First-principles data

Sc4Ir2Zn (R-3m)
functional: r²SCAN
wavelength of the dip in R(λ): 450 nm
reflectance R(λ$_{dip}$): 38 %

orthorhombic κ-Ga$_2$O$_3$
functional: GW (G₀W₀@r2SCAN)
calculated smallest valence-to-conduction band separation at the same k-point: 4.96 eV
quasiparticle residue at the top of the valence band: 0.78
Z(CBM): 0.84
calculated band gap including spin-orbit coupling: 4.96 eV
calculated smallest direct gap including spin–orbit coupling (SOC): 4.96 eV
lab value: smallest direct gap 4.9 eV (ε (κ)), band gap 4.9 eV (κ)

tetragonal La$_2$Ni$_4$AlSi$_3$ (P$\bar{4}$m2)
functional: r²SCAN
theoretical density: 6.33 g/cm^3
energy relative to competing phases: 15 meV/atom
cohesive energy of the solid: 5.14 eV atom⁻¹
electronic density of states at the Fermi level N(E$_F$): 0.68 per eV per atom

RuO2 (P42/mnm), dilute La solute on Ru's site
functional: r²SCAN
enthalpy of solution at saturation: 2.31 eV
change in volume on solute incorporation: 17.1 Å³ per solute atom

AuAlS2 (R-3m)
functional: GW (G₀W₀@HSE06)
calculated E$_{gap}$: 2.71 eV

LiScS2 (R-3m), holes
functional: HSE06 + SOC
thermopower at 900 K for a doping level of 1e+18 cm⁻³: 739 uV/K
thermopower at 900 K for a doping level of 1e+19 cm⁻³: 541 uV/K
thermopower at 900 K for a doping level of 1e+20 cm⁻³: 344 uV/K
thermopower at 900 K for a doping level of 1e+21 cm⁻³: 158 uV/K

cubic TiO (F$\bar{4}$3m)
functional: PBEsol+DMFT
maximum PM-phase persistent d-shell moment: 0.350 μB
maximum equal-time d-shell moment: 1.517 μB
m*/m$_{band}$: 1.418

CuCrO4 (Cmcm)
functional: derived from displacements and Berry phases for the dielectric response (r2SCAN+U)
wavenumber of the lowest infrared-active vibration: 103 1/cm

In2SnBr2I2 (C2/m)
functional: r²SCAN
calculated E$_{gap}$: 1.63 eV

Hf1 S3 Se1 Ta1 (P3m1)
functional: rVV10
lowest zone-centre optic mode frequency (negative when imaginary): 24.36 1/cm

rhombohedral MnV$_2$ZrO$_6$ (R3)
functional: HSE
remark: doubtful
calculated largest spacing between adjacent energy levels near the Fermi level: 2.184 eV

tetragonal Ti$_2$NbBi (P4/mmm)
functional: r²SCAN
electric field gradient V$_{zz}$ at Ti: -2.21 ×10²¹ V/m²
asymmetry parameter η of the Ti EFG tensor: 0.00
magnitude of the Ti quadrupole coupling constant: 13.2 MHz
frequency of the uppermost Ti NQR line: 2.82 MHz
electric field gradient V$_{zz}$ at Nb: 13.1 ×10²¹ V/m²
asymmetry parameter η of the Nb EFG tensor: 0.00

orthorhombic Ga$_3$AlN$_2$Sb$_2$ (Pmm2)
functional: r²SCAN
lowest zone-centre optic mode frequency (negative when imaginary): 43.87 1/cm

monoclinic Pb$_{16}$Zn$_4$Ti$_4$Nb$_7$SbO$_{48}$(001) slab (Cm)
functional: r²SCAN
surface formation energy: 0.80 J/m²

monoclinic Eu$_2$GeSe$_4$ (P2$_1$)
functional: r2SCAN+rVV10
bulk modulus B: 36 GPa

hexagonal Te$_2$Se (P6$_3$mc), F on the Se site, in the growth that favours it most
functional: r2SCAN+rVV10 with HSE06 band edges
remark: further charges may be stable
ΔE$_f$(q = +1) with the Fermi energy at the VBM: 0.07 eV
ΔE$_f$(q = -1) with the Fermi energy at the VBM: 1.61 eV

monoclinic YCuTeS (P2$_1$/c), N on the S site, in the growth that favours it most
functional: r2SCAN with HSE06 band edges
defect formation energy with E$_F$ halfway between the VBM and CBM: 1.82 eV

orthorhombic MnFe$_3$PtNi (Pmm2)
functional: r²SCAN
DOS within ~0.2 eV of E$_F$: 0.446 states/eV per atom
spin polarization near the Fermi level: -37.53 %
max. atomic spin moment m$_s$: 3.618 μB

cubic MgAg$_2$Ga (Fm$\bar{3}$m)
functional: r²SCAN
silver 4d density of states at the Fermi energy per eV per silver atom: 0.037
gallium 4s density of states at the Fermi energy per eV per gallium atom: 0.074
gallium 4p density of states at the Fermi energy per eV per gallium atom: 0.44

trigonal CGe$_4$Si (P3m1)
functional: GFN1-xTB (tight binding)
bulk modulus B: 90 GPa

rhombohedral La$_2$AuAl$_6$Si$_4$ (R$\bar{3}$m)
functional: r²SCAN
unscreened Drude plasma frequency ħω_p: 3.76 eV
lowest unscreened intraband plasma energy over electric-field directions: 1.59 eV
lowest bulk plasmon energy: 14.49 eV
fraction of incident sunlight absorbed by an opaque specimen: 51 %
visible light transmittance of a 10 nm film: 25 %
hyperbolic window width: 0.17 eV

rhombohedral Ba$_2$SrZn$_9$ (R$\bar{3}$m)
functional: r²SCAN
⟨ε$_2$^inter⟩ (800–2500 nm): 33

hexagonal MoP (P6$_3$/mmc)
functional: GGA-PBEsol
bulk modulus B: 236 GPa
lab value: MoP (WC-type hexagonal, P-6m2): bulk modulus 213 GPa (powder, 300 K, high-pressure synchrotron XRD)

RbPTeO5 (P-1)
functional: HSE
calculated E$_{gap}$: 5.31 eV